With r²SCAN+rVV10, we obtain for tetragonal LiYO<sub>2</sub> a computed minimum direct band gap of 5.11 eV.
Calculations on cubic ZnS (+0.5% [111] uniaxial strain) with HSE06@PBE yield a computed band gap E<sub>g</sub> of 3.37 eV. In the lab, unstrained ZnS (zincblende, F-43m) shows a band gap of 3.54 eV (300 K, direct).
With HSEsol, we obtain for Cs<sub>3</sub>AgI<sub>4</sub> in I-43m, cubic a magnetization M of 0.00 μ_B/atom.
Calculations on TaSnS<sub>2</sub> in P6<sub>3</sub>/mmc, hexagonal with DFT (PBEsol) yield a cell length a of 3.288 Å, a unit-cell parameter c of 17.40 Å, a theoretical density of 7.416 g/cm^3, a mean distance to the closest neighbouring atom of 2.540 Å and an average distance from Sn to its 2 nearest neighbors of 2.791 Å. As measured, it has a = 3.28 Å (powder, X-ray diffraction) and a density of 7.31 g/cm³ (density from cell, neutron powder diffraction).
Calculations on RbMnH<sub>3</sub> in P6<sub>3</sub>/mmc, hexagonal with r²SCAN+rVV10 yield a theoretical density of 3.39 g/cm^3 and an E<sub>coh</sub> of 2.44 eV/atom.
Calculations on NaAlSi in P4/nmm, tetragonal with r2SCAN meta-GGA yield a maximum phonon frequency ω<sub>max</sub> at the Gamma point (no NAC) of 414 1/cm, a frequency of the lowest-lying optical mode of 109 1/cm and a root mean square phonon frequency ω<sub>rms</sub> of 224 1/cm.
With r2SCAN meta-GGA, we obtain for SrZn<sub>2</sub> in I4<sub>1</sub>/amd, tetragonal a theoretical density of 4.77 g/cm^3 and an E<sub>coh</sub> of 1.82 eV/atom.
With DFT (PBE), we obtain for neutral interstitial gallium (Ga<sub>i</sub>) in InGa<sub>4</sub>AlN<sub>6</sub> in P3m1, trigonal (36-atom supercell) a maximum host-atom displacement Δr<sub>max</sub> of 1.218 Å.
Calculations on GaBNP in P3m1 (-3% biaxial strain in the (0001) plane) with CHGNet 0.3.0 (machine-learned potential) yield an energy relative to the unstrained structure of 10.63 meV/atom and an average in-plane stress (tensile positive) of -4.124 GPa.
With r2SCAN meta-GGA, we obtain for CuMnVO<sub>4</sub> in Cmcm, orthorhombic a maximum local moment m<sub>max</sub> of 4.10 Bohr magnetons, a saturation magnetisation μ_0M_s of 0.00 T and an energy advantage of parallel spin alignment over the best alternative arrangement of -15 meV per magnetic atom.
Calculations on NaCa2Tl in Fm-3m with HSE06 hybrid DFT yield a computed band gap E<sub>g</sub> of 0.00 eV.
With DFT-LDA, we obtain for Ti<sub>4</sub>S<sub>2</sub>Se<sub>3</sub>Te<sub>3</sub> in P3m1, trigonal (remark: doubtful: it includes the strain energy of another functional's geometry) a formation energy per atom of -0.90 eV/atom.
With r2SCAN meta-GGA, we obtain for wurtzite AlAs a cell volume per atom of 22.9 Å³ per atom. In experiments on AlAs (F-43m), the volume is 22.67 Å³/atom (diffraction).
Calculations on Rb<sub>2</sub>Po<sub>2</sub>O<sub>5</sub> in Pba2, orthorhombic with r2SCAN meta-GGA yield a cell volume per atom of 19.2 Å³ per atom.
Calculations on a scandium-for-calcium substitution (ScCa) in α-CaH<sub>2</sub> (1/8 substitution) with DFT (PBE) (remark: doubtful) yield a net spin magnetic moment per cell of 0.249 Bohr magnetons and a maximum spin magnetic moment on a single atom of 0.061 Bohr magnetons.
Calculations on a (110) slab of L12 ZrIr<sub>3</sub> in Pm-3m, cubic with r2SCAN meta-GGA yield a surface formation energy of 2.87 J m-2.
With r²SCAN+U, we obtain for CoTcO3 in Fddd a cell volume per atom of 11.0 Å³ per atom.
With r2SCAN meta-GGA, we obtain for WMoAl<sub>10</sub> in P312, trigonal (+0.75% [1-100] uniaxial strain) an electronic density of states near the Fermi level (within about 0.4 eV) of 0.168 states/eV per atom, an energy relative to the unstrained structure of 0.630 meV/atom and a uniaxial stress (tension positive) of 1.787 GPa.
Calculations on SrPt<sub>2</sub>Si<sub>2</sub> in I4/mmm, tetragonal with r2SCAN meta-GGA yield a hyperbolic bandwidth of 0.00 eV, a C* (CIE L*C*h) of 28, a L* of 79, a redness (a*) of -3, a b* (yellowness/blueness) of 28 and a minimum plasma frequency over polarization directions of 5.10 eV.
With r²SCAN+D4, we obtain for AgRh(CO<sub>3</sub>)<sub>2</sub> in P-3c1, trigonal a magnetization M of 0.00 μ_B/atom.
Calculations on Ge substituting for P in Al5PAs4 in R3m (1 in 4) with LAK (remark: doubtful: the moment doesn't fit the electron count, so bands are partly filled on this k-mesh) yield a net spin magnetic moment per cell of 0.830 Bohr magnetons and a maximum spin magnetic moment on a single atom of 0.206 Bohr magnetons.
Calculations on the TiN electrode on 2.4-nm-thick HfO<sub>2</sub> and 0.7-nm-thick SiO<sub>2</sub> with a capping plane containing 1 Sc, a contact plane containing 4 W and a second plane containing 2 O with PBEsol interface line-up with HSE06 oxide band edges yield a metal gate EWF of 4.49 eV.
Calculations on LaNi<sub>5</sub>Ga<sub>3</sub> in Cmcm, orthorhombic with r2SCAN meta-GGA yield a theoretical density of 7.88 g/cm^3, an energy relative to the most stable decomposition products of 41 meV/atom, an E<sub>coh</sub> of 4.38 eV/atom and a total DOS at the Fermi energy of 0.55 per eV per atom.
Calculations on RbAuSnTe<sub>3</sub> in P4cc, tetragonal with r²SCAN+rVV10 yield a bulk elastic modulus of 17 GPa.
Calculations on WMoS<sub>2</sub>Se<sub>2</sub> in P-6m2, hexagonal with HSEsol yield a computed largest energy gap near the Fermi level of 0.907 eV and a computed ε(lowest unoccupied) − ε(highest occupied) of 0.907 eV. In the lab, WMoS2Se2 (alloy, P63/mmc) shows an optical gap of 1.74 eV (nanostructure, UV-Vis absorbance).
With DFT (PBE), we obtain for Ni<sub>3</sub>Zn<sub>2</sub>Al in P-3m1, trigonal a magnetization M of 0.00 μ_B/atom.
With DFT (PBE), we obtain for PdCd in P4/mmm, tetragonal a cell volume per atom of 17.5 Å³ per atom. Experiment gives it a volume of 16.64 Å³/atom (diffraction).
Calculations on NaMgAs in P4/nmm, tetragonal (ε<sub>biax</sub> = -2% in the (001) plane) with DFT (PBEsol) yield a lowest q = 0 optical phonon frequency ν<sub>opt</sub> (minus sign if imaginary) of 96.63 1/cm, an average κ<sub>L</sub> at 300 K of 3.382 W/m·K, a κ<sub>L</sub> (⊥ c, 300 K) of 4.080 W/m·K, a lattice contribution to the c-axis thermal conductivity at 300 K of 1.984 W/m·K and a directionally averaged lattice thermal conductivity at 300 K without isotope scattering of 3.451 W/m·K.
With r²SCAN+rVV10, we obtain for Hg<sub>2</sub>TeS in P3<sub>2</sub>21, trigonal a cell volume per atom of 27.8 Å³ per atom.
With DFT (PBE), we obtain for CePdZnIn in F-43m, cubic a formation energy per atom of -0.52 eV/atom.
With PET-MAD-S 1.6 (machine-learned potential), we obtain for rutile SnO<sub>2</sub> (-0.5% [001] uniaxial strain) a lowest q = 0 optical phonon frequency ν<sub>opt</sub> (minus sign if imaginary) of 109.4 1/cm, an average κ<sub>L</sub> at 300 K of 43.77 W/m·K, a κ<sub>L</sub> (⊥ c, 300 K) of 36.34 W/m·K, a lattice contribution to the c-axis thermal conductivity at 300 K of 58.63 W/m·K and a directionally averaged lattice thermal conductivity at 300 K without isotope scattering of 46.44 W/m·K. In experiments on unstrained SnO2 (P42/mnm), the thermal conductivity is 30.3 W/(m K) (ceramic, 311 K, 98% SnO2, bulk density 6.62 g/cm3). In experiments on unstrained SnO2 (rutile, P42/mnm), the thermal conductivity is 55 W/(m K) (in the basal plane). In experiments on unstrained SnO2 (tetragonal, P42/mnm), the thermal conductivity is 51.4 W/(m K) (single crystal, along c, 298 K, laser flash).
With DFT (PBEsol), we obtain for AlBN<sub>2</sub> in R3m, rhombohedral (ε<sub>biax</sub> = +1.6% in the (0001) plane) an elastic stiffness constant C<sub>33</sub> of 634.0 GPa, an elastic stiffness constant C<sub>44</sub> of 123.2 GPa, an energy relative to the unstrained structure of 7.182 meV/atom, an average in-plane stress (tensile positive) of 8.611 GPa, a polycrystalline Poisson's ratio ν (Hill average) of 0.267 and an isotropic aggregate V<sub>P</sub> of 11.04 km/s.